DFT (r2SCAN) run on Sc₁₆RuAl₄₇(110) (I4/mmm, no. 139) finished: surface energy γ = 1.46 J/m²
hybrid DFT (HSE06) run on Sn₄GeTe₅ (I4/mmm, no. 139) finished: theoretical energy gap = 0.28 eV
DFT (r2SCAN) run on YAl₃O₆ (R3, no. 146) (remark: without LO-TO splitting) finished: highest-frequency Γ mode without LO–TO splitting = 765 1/cm
DFT (r2SCAN) run on Sr₆In₅Al (Cmmm, no. 65) finished: plasma frequency = 5.24 eV, root-mean-square Fermi velocity = 8.24 ×10⁵ m/s, interconnect figure of merit ρλ = 15.4 ×10⁻¹⁶ Ω m², lowest plasma frequency ω_p = 4.86 eV, maximum Drude plasma frequency = 5.44 eV, product of resistivity and electron mean free path along the most favourable axis = 14.3 ×10⁻¹⁶ Ω m²
DFT (r2SCAN) run on LaCuAl4Ge2 (R-3m) finished: interband ε_2 at 0.5 eV = 21, interband ε_2 at 0.75 eV = 16, interband ε_2 at 1 eV = 13, interband ε_2 at 1.25 eV = 17, interband ε_2 at 1.5 eV = 21, interband ε_2 at 2 eV = 22
DFT (r2SCAN) run on Al3Ga2NP4 (P1) (remark: doubtful) finished: CBM effective mass = 0.32 mₑ
DFT (r2SCAN) run on Ti₃Pd₂Al₃ (Pmmm, no. 47) finished: plasma frequency = 2.87 eV, root-mean-square Fermi velocity = 3.05 ×10⁵ m/s, interconnect figure of merit ρλ = 19.6 ×10⁻¹⁶ Ω m², lowest plasma frequency ω_p = 2.34 eV, maximum Drude plasma frequency = 3.49 eV, product of resistivity and electron mean free path along the most favourable axis = 13.6 ×10⁻¹⁶ Ω m²
r2SCAN+rVV10 run on 2H-TaS₂ finished: ΔE_hull = 0.0 meV atom⁻¹, cohesion energy = 6.05 eV/atom, calculated density = 6.96 g/cm^3, DFT+SOC formation energy = -1.210 eV/atom [experiment: density 6.86 g/cm³ (hexagonal), formation enthalpy -354 kJ/mol (powder, Kubaschewski's thermochemical tables); TaS2 (phase not stated): cohesive energy 5.87 eV per atom]
hybrid DFT (HSE06) run on K₂PdAs₂(010) (Cmcm, no. 63), K termination above 2 As, from the bulk band edges finished: surface electron affinity χ = 0.88 eV
DFT (r2SCAN) run on NiZnAl₄(211) (I4/mcm, no. 140), no spin finished: surface energy γ = 1.28 J/m²
DFT (r2SCAN) run on SrMgNiGa (R3m) finished: luminous transmittance of a 10 nm thick film = 41 %, hyperbolic window width = 0.04 eV, average interband contribution to Im(ε) in the 800–2500 nm range = 28
r2SCAN+D3(BJ) run on K6F4BrCl (C2/m) finished: average ε_∞ = 2.107, directionally averaged long-wavelength refractive index = 1.452
hybrid DFT (HSE06) run on Zn₂SiGeSb₄ (I4̄, no. 82) finished: theoretical energy gap = 0.74 eV
HSE06 + spin-orbit coupling run on La₂BiO₅ (P2₁/c, no. 14), n-type carriers finished: max. power factor/τ (T = 300 K) = 16 ×10¹⁰ W/(m K² s), max. power factor/τ (T = 600 K) = 24 ×10¹⁰ W/(m K² s), max. power factor/τ (T = 900 K) = 21 ×10¹⁰ W/(m K² s)
r2SCAN+rVV10 run on YPSe₃S (P1̄, no. 2) finished: stiffness matrix element C44 = 7.5 GPa, stiffness matrix element C55 = 13.4 GPa, stiffness matrix element C66 = 14.7 GPa, stiffness matrix element C14 = 2.8 GPa, stiffness matrix element C15 = -5.8 GPa, stiffness matrix element C16 = -9.4 GPa
DFT (r2SCAN) run on HoFe₃Ge₂ (P6₃/mmc, no. 194) finished: average energy of a set of vacancies = 1.34 eV
r2SCAN+rVV10 run on Ga₄GeSb₂Te(110) (I4̄2m, no. 121), a half-occupied layer of Sb termination above Ga finished: surface energy γ = 0.99 J/m²
DFT (r2SCAN) run on YPd₆Ge₄ (P6̄m2, no. 187) finished: mean Bader basin volume V_Bader of Y = 15.4 Å³, mean Bader basin volume V_Bader of Pd = 17.4 Å³, mean Bader basin volume V_Bader of Ge = 15.0 Å³
r2SCAN+rVV10 run on Ca₂AuAs (Amm2, no. 38) finished: DOS at E_F with SOC = 0.18 per eV per atom
DFT (r2SCAN) run on Ni₄FeS₄(101) (I4̄2m, no. 121), a half-occupied layer of Ni termination above S, Ni, S and NiFe finished: surface energy γ = 0.64 J/m²
DFT (r2SCAN) run on LaAcSn6 (P4/mmm) finished: ρλ along the worst axis = 11.3 ×10⁻¹⁶ Ω m²
DFT (r2SCAN) run on HfMoAs4 (Cm) finished: stiffness matrix element C44 = 111 GPa, stiffness matrix element C55 = 82.2 GPa, stiffness matrix element C66 = 80.4 GPa, stiffness matrix element C15 = 1.5 GPa, stiffness matrix element C25 = 14.2 GPa, stiffness matrix element C35 = -8.5 GPa
r2SCAN+U, with HSE06's ε∞ run on CuMg₂V₂O₈ (P2₁/c, no. 14) finished: highest Γ-point phonon frequency including LO–TO splitting = 983 1/cm, static birefringence Δn(0) = 0.307
DFT (r2SCAN) run on BaRuIrSi₂ (I4̄m2, no. 119) finished: 5p orbital population per Ba atom (occupied states) = 6.0, occupied Ba 5p band center relative to the Fermi level = -13.25 eV, 4d orbital population per Ru atom (occupied states) = 7.6, occupied Ru 4d band center relative to the Fermi level = -2.42 eV, 5d orbital population per Ir atom (occupied states) = 8.2, occupied Ir 5d band center relative to the Fermi level = -3.27 eV